Computed values

[r²SCAN+rVV10] hexagonal Al5C3N(0001) grown on hexagonal MoS2(0001): work of interfacial separation = 0.772 J/m2, smallest cross-interface atomic separation = 2.60 Å, interfacial dipole = -1.01 eV
[PET-OMat-S (machine-learned potential)] TaMoN (P4/nmm): K_0 = 302 GPa
[MACE-MPA-0 (machine-learned potential)] Nb3AuN (Pm-3m): speed of sound (longitudinal, polycrystalline) = 6.034 km s⁻¹, transverse acoustic velocity v_T in polycrystalline form = 2.884 km s⁻¹, θ_D from elastic constants = 388.5 K
[DFT (r2SCAN)] K2CdSnS3Se (Cm): formation enthalpy = -0.99 eV per atom
[hybrid DFT (HSE06)] Sr5CaRu3H18 (P3m1): theoretical bandgap = 3.67 eV
[r²SCAN+rVV10] silver gallium telluride (I-42d): highest phonon frequency ω_max = 217 1/cm, highest zone-centre LO frequency = 217 1/cm, centroid of the phonon DOS = 117 1/cm, Debye temperature from the mean lattice vibrational frequency = 224 K, widest gap in the phonon density of states = 46 1/cm, zero-point energy = 21.7 meV atom⁻¹; vs experimental value: Debye temperature = 212 K (chalcopyrite)
[DFT (r2SCAN)] Co4Al13 (C2/m): volume per atom = 13.9 Å³/atom; vs experimental value: Co4Al13 (Pmn21): volume = 14.27 Å³/atom (diffraction)
[hybrid DFT (HSE06)] Li2WOF5 (Cm): theoretical bandgap = 0.00 eV
[r²SCAN+U] Sr2VMoO6 (Cmme): strontium electric field gradient (V_zz) = -2.20 ×10²¹ V/m², asymmetry parameter of the electric field gradient at Sr = 0.24, abs(C_Q) for Sr = 16.2 MHz, highest-frequency Sr NQR line = 2.69 MHz, vanadium electric field gradient (V_zz) = 5.81 ×10²¹ V/m², asymmetry parameter of the electric field gradient at V = 0.05
[HSE06+SOC] interface of Zn0.875Cd0.125S with Al0.9375Ga0.0625P, (110) orientation, at the in-plane lattice constant of Zn0.875Cd0.125S: hole barrier from Zn0.875Cd0.125S into Al0.9375Ga0.0625P = -0.688 eV, theoretical band gap E_g of Zn0.875Cd0.125S = 3.131 eV, theoretical band gap E_g of Al0.9375Ga0.0625P = 2.187 eV
[DFT (r2SCAN)] Sc2Ru3Sn (Cmmm): modulus of rigidity (G) = 78.7 GPa, E = 205 GPa, Poisson coefficient = 0.30, calculated density = 8.71 g/cm³, K = 170 GPa, A_U = 0.10
[r²SCANh] Cu16Ga15SbTe16S16 (P1): theoretical bandgap = 1.56 eV
[DFT (r2SCAN)] Zr2TiNbN (P4/mmm): mean net atomic charge of Zr from Bader analysis = 1.08 e, mean net atomic charge of Ti from Bader analysis = 0.98 e, mean net atomic charge of Nb from Bader analysis = -1.16 e, mean net atomic charge of N from Bader analysis = -1.98 e
[hybrid DFT (HSE06)] hafnium oxide (Pca21), W dopant on a Hf site (remark: further charges may be stable): (−/3−) transition level above the valence band = 5.18 eV, (−/3−) transition level below the conduction band = 0.91 eV, (3−/4−) transition level above the valence band = 5.31 eV, (3−/4−) transition level below the conduction band = 0.78 eV
[r²SCAN with HSE06 band edges] BaSr2GaO4F (I4/mcm), vacant Ga site: emission bandwidth at 300 K for electron capture by a center of charge -2 = 0.63 eV
[DFT (r2SCAN)] Zn0.743Sn0.257Se (F-43m), random alloy (remark: The cell didn't keep the structure that is given, since its atoms moved up to 1.4 Å from their sites and it was strained by 7%, so its values are those of a distorted form): ⟨Zn–Se⟩ bond length = 2.48 Å, ⟨Sn–Se⟩ bond length = 2.88 Å
[DFT (r2SCAN)] Na3Ca3AlP4 (P63mc) (remark: signs depend on the cell's orientation): piezoelectric modulus e15 = 0.09 C m⁻², piezoelectric modulus e31 = 0.25 C m⁻², piezoelectric modulus e33 = -0.46 C m⁻²
[DFT (r2SCAN)] Hf4ZnC2Bi (P-6m2): electronic density of states at the Fermi level N(E_F) = 0.44 per eV per atom
[RPBE] K2PdSe10 (Pbam) (remark: it relaxed far from the starting structure): lattice parameter a = 9.734 Å, unit-cell parameter b = 18.388 Å, cell length c = 11.707 Å
[AMSET (on r²SCAN's bands)] Ba2Sr2BiSbTe (P212121), light: sun, lifetime: 1, gap: HSE06, bands: semilocal: hole mobility in the cell = 40.3 cm²/Vs
[DFT (LDA)] T′-phase lanthanum cuprate, +2.4% [100]/[001] shear strain: electronic density of states near the Fermi level (within about 0.2 eV) = 0.170 states/eV per atom, E(ε) − E(0) = 1.305 meV atom⁻¹, shear stress τ = 1.258 GPa
[r²SCAN with HSE06 band edges] AgCu2PSe4 (I-42m), As dopant on a Se site: unpaired-electron count n_unp at a net charge of 0 = 1, unpaired-electron count n_unp at a net charge of -1 = 0.00
[hybrid DFT (HSE06)] Ba2Sr3Pd(100) surface (Immm), slab thickness = 8.8 Å: theoretical bandgap = 0.00 eV
[DFT (PBEsol)] TlPO4 (I-4): softest optical mode frequency at q = 0 (negative if unstable) = 93.16 1/cm
[DFT (r2SCAN)] MoFeB2 (Amm2): 4d orbital population per Mo atom (occupied states) = 5.2, centre of gravity of the occupied Mo 4d states with respect to the Fermi energy = -3.78 eV, 3d orbital population per Fe atom (occupied states) = 6.6, centre of gravity of the occupied Fe 3d states with respect to the Fermi energy = -3.19 eV, 2p orbital population per B atom (occupied states) = 2.6, centre of gravity of the occupied B 2p states with respect to the Fermi energy = -5.42 eV
[HISS] Mn3B4 (Immm): theoretical bandgap = 0.00 eV; vs experimental value: band gap = 0 eV (metallic, no gap)
[r²SCANh] garnet-type Li3Sm3Te2O12 (remark: 4f moments left out): total magnetic moment per atom = 0.00 μB per atom
[DFT (r2SCAN)] LaCO (C2/m): formation enthalpy = -2.13 eV per atom; vs experimental value: formation enthalpy = -1339 kJ/mol for La2O2C2 (CO equilibrium pressure over La2O3 + C)
[r²SCAN shifted to the HSE06 gap] Sr2CaO3 (P-3m1): direct absorption edge (α = 1 μm⁻¹) = 5.07 eV, theoretical E_onset − E_g = 0.20 eV, direct absorption edge (α = 10 μm⁻¹) = 5.31 eV, direct absorption coefficient at 589 nm = 0.00 per μm, ideal PCE at 0.5 μm absorber thickness (direct transitions only) = 0.0 %
[HSE06+SOC] Sb4Te3 (R-3m), p-type conduction: maximum PF/τ at 300 K = 13 ×10¹⁰ W/(m K² s), maximum PF/τ at 600 K = 31 ×10¹⁰ W/(m K² s), maximum PF/τ at 900 K = 35 ×10¹⁰ W/(m K² s)
[DFT (r2SCAN)] La3Mg9Ag2 (Immm): reflectance at 450 nm = 58 %, reflectance at 550 nm = 68 %, reflectance at 633 nm = 68 %, reflectance at 650 nm = 68 %
[DFT (r2SCAN)] Ti4NbV3Si4 (I-42m): volume per atom = 14.9 Å³/atom